Simulation summary

fcc Pd, biaxially strained by +1.5% in the (111) plane
functional: r2SCAN
volume: 15.2 Å3/atom
experiment: unstrained Pd (Fm-3m): volume = 14.75 Å³/atom (diffraction)

LaFe2Ga2C (space group P4/mmm)
functional: r2SCAN
electric field gradient Vzz at Ga: 2.31 ×10²¹ V/m²
EFG asymmetry parameter η at the Ga site: 0.00
Ga quadrupolar coupling constant CQ (absolute value): 9.53 MHz
position of the highest-frequency peak in the gallium NQR spectrum: 4.77 MHz
electric field gradient Vzz at C: 2.00 ×10²¹ V/m²
EFG asymmetry parameter η at the C site: 0.00

Nb5O9 (space group P-1)
functional: r2SCAN
modulus of rigidity (G): 76.9 GPa
E-modulus: 204 GPa
negative ratio of transverse to axial strain: 0.32
ρ: 6.09 g/cc
K: 189 GPa
universal anisotropy index A^U: 0.89

K4W2O6S2·3H2O (space group C2/c)
functional: r2SCAN
second-order elastic constant C44: 11.8 GPa
second-order elastic constant C55: 8.3 GPa
second-order elastic constant C66: 6.9 GPa
second-order elastic constant C15: 3.4 GPa
second-order elastic constant C25: -0.1 GPa
second-order elastic constant C35: -0.5 GPa

Cs3Bi(AsO4)2 (space group P-3m1)
functional: r2SCAN
electron occupation of the 5p subshell per cesium atom: 5.9
occupied Cs 5p band centre relative to the VBM: -6.70 eV
electron occupation of the 6s subshell per bismuth atom: 1.8
occupied Bi 6s band centre relative to the VBM: -7.74 eV
electron occupation of the 6p subshell per bismuth atom: 1.2
occupied Bi 6p band centre relative to the VBM: -4.70 eV

Ca2RuZnO6 (space group I4/m), on the lattice of Sr2RuZnO6
functional: MACE-MPA-0 (machine-learned potential)
lowest ω_opt(Γ) (< 0 if imaginary): -134.5 cm⁻¹

RbLaW2O8 (space group C2/m), native O interstitial (O_i)
functional: r²SCAN with HSE06 band edges
ZPL position for hole capture by a center of charge -2: 2.84 eV
classical activation energy for non-radiative capture of a hole by the defect with charge -2: 0.18 eV

MgScSi2 (space group P4/mmm)
functional: HISS
lowest ω_opt(Γ) (< 0 if imaginary): 147.2 cm⁻¹

Ca6Mg2N (space group Fm-3m)
functional: r2SCAN
imaginary part of the interband dielectric function at 3 eV: 4.7
imaginary part of the interband dielectric function at 5 eV: 3.0

SmCuSi (space group P63/mmc)
functional: r2SCAN
E_f: -0.71 eV per atom

Ag5As (space group Cmmm)
functional: r2SCAN
modulus of rigidity (G): 24.9 GPa
E-modulus: 69.0 GPa
negative ratio of transverse to axial strain: 0.38
ρ: 9.69 g/cc
K: 99.5 GPa
universal anisotropy index A^U: 0.71

InRuO4 (space group P21/c)
functional: r2SCAN
one-dimensional r.m.s. amplitude of vibration of indium atoms at 0 K: 0.034 Å
one-dimensional r.m.s. amplitude of vibration of ruthenium atoms at 0 K: 0.030 Å
one-dimensional r.m.s. amplitude of vibration of oxygen atoms at 0 K: 0.055 Å

Janus SnSeS (space group P3m1)
functional: r2SCAN
ordinary refractive index: 2.959
index of refraction for c-polarized light: 2.487

TiNi5 (space group Cmmm), -1% uniaxial strain along [001]
functional: MEAM (force field)
volume: 11.6 Å3/atom

Gd4Cr4O11 (space group P1)
functional: r²SCAN+U
effective electron mass at 16° to the [1−10] direction: 0.89 mₑ
effective electron mass at 14° to the [110] direction: 1.6 mₑ
effective electron mass at 2° to the c direction: 7.8 mₑ

C2H7N5O4 (space group P21/c)
functional: r²SCAN+rVV10 shifted to the HSE06 gap
index of refraction at 26° to the a-axis for a wavelength of 589 nm: 1.45
principal index of refraction at λ = 589 nm with vibration direction 27° from c: 1.98
refractive index nb at 589 nm: 2.16

AgCd2AlSe4 (space group I-42m), holes
functional: r²SCAN+SOC
Seebeck coefficient (1e+18 cm⁻³ doping, 600 K): 728 uV/K
Seebeck coefficient (1e+19 cm⁻³ doping, 600 K): 530 uV/K
Seebeck coefficient (1e+20 cm⁻³ doping, 600 K): 336 uV/K
Seebeck coefficient (1e+21 cm⁻³ doping, 600 K): 163 uV/K

V3Fe (space group Pm-3n)
functional: r2SCAN
phonon free energy Fph(50 K): 42 meV atom⁻¹
phonon free energy Fph(100 K): 41 meV atom⁻¹
phonon free energy Fph(200 K): 29 meV atom⁻¹
phonon free energy Fph(298 K): 8 meV atom⁻¹
phonon free energy Fph(600 K): -99 meV atom⁻¹
phonon free energy Fph(1000 K): -298 meV atom⁻¹

VFe2Ni (space group P4/mmm)
functional: PBEsol
spin-resolved λtr for the minority channel: 0.54

AcOBr (space group P4/nmm), at T = 600 K
functional: r2SCAN
upper cut-off frequency enclosing 50% of the integrated spectral thermal conductivity κ(ω): 61 cm⁻¹
upper cut-off frequency enclosing 90% of the integrated spectral thermal conductivity κ(ω): 323 cm⁻¹

W5Ge3 (space group I4/mcm), at T = 600 K
functional: r2SCAN
remark: metallic, and in good metals electrons carry most of the heat; the lattice part leaves out scattering by electrons, so may be too high
κL: 2.3 W/(m K)
lattice thermal conductivity without isotope scattering: 2.4 W/(m K)
κph with boundary scattering for 100 nm grains: 2.0 W/(m K)
lattice thermal diffusivity αL: 0.86 mm²/s
isochoric heat capacity per unit volume: 2.70 MJ/(m³ K)
anharmonic phonon line width in % of frequency (heat-capacity-weighted average): 3.2

Rb2Bi2(SeO3)3F2 (space group Cm), Sn atom occupying a Bi lattice site (Sn_Bi), on the 2a site, fractional coordinates 0.71, 0, 0.18
functional: HSE06
transition level ε(1+/1-) measured from the VBM: 2.57 eV
transition level ε(1+/1-) measured down from the CBM: 1.96 eV

Ra2PuSnO6 (space group Fm-3m)
functional: HSE06
calculated band-gap energy: 3.30 eV

ordered Cs1.25Rb0.75Te (space group Pm)
functional: PBEsol
E_f: -1.01 eV per atom